Formula, Symmetry, Case, Method, Remark, Result, expt.
GaI3, "R-3, rhombohedral", -, r²SCAN+D4, -, ρ 5.17 g/cm^3; energy relative to the most stable decomposition products 113 meV/atom, "GaI3 (monoclinic, P21/c): density = 4.5 g/cm³ (298 K)"
Hg2TeS, P-4m2, -, PET-OMAD-S (machine-learned potential), -, ΔH_mix relative to HgTe (F-43m) and HgS (F-43m) 26.32 meV/atom, -
ordered Mg0.5Zn0.5O, "P3m1, trigonal", +1.5% biaxial strain in the (0001) plane, PBEsol on HSE06 bands + spin-orbit coupling, -, spherically averaged electron mobility μn (300 K) 168.6 cm²/Vs; mean mobility of electrons parallel to the strained plane at T = 300 K 196.4 cm²/Vs; μe at 300 K (⊥ strained plane) 112.9 cm²/Vs, -
CsIBr2, "Pnma, orthorhombic", -, r2SCAN, -, ε∞ (r2SCAN) 3.71, -
BePaC, "Cmcm, orthorhombic", -, r2SCAN, -, magnetic moment per atom 0.00 Bohr magnetons per atom, -
ZrSiC2, R3m, "(11-20) surface, 6.6 Å film", HSE06, -, calculated energy gap 1.43 eV, -
Zn2SeTe, P-4m2, -2.4% biaxial strain in the (001) plane, Stillinger-Weber (force field), -, V/N 25.1 Å^3/atom, -
Cs2Cr2Br5Cl, Cmmm, -, r²SCAN+U+rVV10, -, maximum local moment m_max 3.60 Bohr magnetons; Js 0.31 T; ferromagnetic stabilization energy relative to the lowest competing magnetic order 4 meV per magnetic atom, -
MgV2Rh5Pd4, Pmm2, -, r2SCAN, -, V/N 14.1 Å^3/atom, -
Y2O2Te, "I4/mmm, tetragonal", -, r²SCAN+rVV10, -, VB1–VB2 splitting at the VBM 1.84 eV; minimum energy separation to the next conduction band for states near the CBM 1.42 eV; smallest energy separation to the next band among states near the valence band maximum 1.40 eV; absolute CBM offset between spin channels 0.00 eV; energy separation between the VBM and the opposite-spin valence band edge 0.00 eV, -
ZrBaB2O6, "Pmn21, orthorhombic", -, r2SCAN, -, magnetic moment per atom 0.00 Bohr magnetons per atom, -
Zr2SrBa2O7, "I4/mmm, tetragonal", -, HSE06, -, calculated energy gap 4.77 eV, -
W3Sr2Rb2O12, "R-3, rhombohedral", -, r2SCAN, -, V/N 13.1 Å^3/atom, -
MoWGeSi, "Pmm2, orthorhombic", -, PBEsol, -, calculated energy gap 0.00 eV, -
CsFrTe, "F-43m, cubic", -, r²SCAN+rVV10, -, formation enthalpy -1.19 eV/atom, -
Be2PO4F, "P21, monoclinic", -, r2SCAN, -, V/N 10.2 Å^3/atom, -
VCrO3, "R-3, rhombohedral", transition: Néel, PBE force theorem, -, paramagnetic Curie temperature θp (force theorem) -158 K; magnon bandwidth from the magnetic force theorem 71 meV; force-theorem magnon velocity 10.6 km s⁻¹, -
rock-salt TiO, -, -, r2SCAN, -, root mean square Fermi velocity 4.77 10⁵ m/s, -
Ni3Pb2S2, R-3m, -, r2SCAN, -, V/N 17.8 Å^3/atom, volume = 17.51 Å³/atom (diffraction)
Bi2Pt2Ba3I, "R-3m, rhombohedral", -, r²SCAN+rVV10, -, intermediate-to-minimum plasma frequency ratio 10.2, -
TiSiC2, P3m1, -, MACE-MPA-0 (machine-learned potential), without LO-TO splitting, highest Γ-point phonon frequency 636 1/cm, -
zinc-blende SiC, -, -1% uniaxial strain along [110], rSCAN, -, "calculated direct gap Eg,dir 4.981 eV", "unstrained SiC (3C, F-43m): smallest direct gap = 6.0 eV (298 K)"
CaLaInBr6, P-6, -, r2SCAN, -, formation enthalpy -1.94 eV/atom, -
Zr3Te, I-4, "wavelength: 633, thickness: 10", r2SCAN, -, "minimum plasma energy over polarizations 1.22 eV; ωp,mid/ωp,max (principal values) 1; reflectance at 633 nm 57 %; −ε′/ε″ (633 nm) 0.00; L* value 79; CIELAB a* 0.00", -